First-principles data

| crystal | symmetry | case | method | remark | result |
|---|---|---|---|---|---|
| GdNiAl | P-62m | - | r2SCAN meta-GGA | - | interband ε2 (3 eV) 13; interband ε2 (5 eV) 7.1 |
| Ta2V3Si | R-3m | - | r2SCAN meta-GGA | - | plasma frequency 3.32 eV; rms Fermi velocity 2.68 ×10⁵ m/s; resistivity times mean free path 12.8 ×10⁻¹⁶ Ω m²; lowest plasma frequency 3.28 eV; highest plasma frequency 3.39 eV; resistivity times mean free path along best axis 12.7 ×10⁻¹⁶ Ω m² |
| amorphous Hf56Al44 oxide | - | - | r²SCAN+rVV10 | a learned potential made the glass; this method failed its lab check; its conductivities tend to be low | Allen-Feldman thermal conductivity (600 K) 1.11 W/(m K) |
| LaLuO3 | R-3 | site: La1 | an estimate of Ce³⁺'s light (PBEsol ΔSCF and a learned potential's force constants) | - | estimated Stokes shift of Ce³⁺ 0.48 eV; estimated width of each of Ce³⁺'s two emission bands at 300 K 302 meV |
| Li2NbVS4 | P-6m2 | - | RPA@r²SCAN | doubtful: it includes the strain energy of another functional's geometry | formation energy -1.5 eV per atom |
| Na2MgF4 | Pbam | - | r²SCAN shifted to the HSE06 gap | - | refractive index at long wavelengths 1.34; electronic permittivity 1.80; refractive index at 589 nm 1.35; birefringence at long wavelengths 0.004; birefringence at 589 nm 0.005; Abbe number 120 |
| Cu3Mo2O9 | Pnma | - | r²SCAN+U | - | Curie Weiss temperature -23 K |
| Al0.83Ta0.17O1.67 glass | - | - | r2SCAN meta-GGA | a learned potential made the glass | static dielectric constant 10.793 |
| Mg7CdO8 | R-3m | - | r2SCAN meta-GGA | - | volume 10 Å³ per atom |
| Y3Co2Al3 | Pnma | - | r2SCAN meta-GGA | - | largest spin moment within a sphere 1.11 μB; best other order less best altermagnet -21 meV per magnetic atom |
| Sr2Bi2O2Se3 | C2/m | at 300 K | r2SCAN meta-GGA | - | lattice thermal conductivity 1.4 W/(m K); isotopically pure lattice thermal conductivity 1.5 W/(m K); lattice thermal conductivity in 100 nm grains 1.2 W/(m K); lattice thermal diffusivity 0.93 mm²/s; isochoric heat capacity 1.55 MJ/(m³ K); heat capacity weighted anharmonic linewidth percent of frequency 3.4 |
| KLiIrBr6 | P-31c | - | HSE06 hybrid DFT | - | calculated least direct gap 1.04 eV |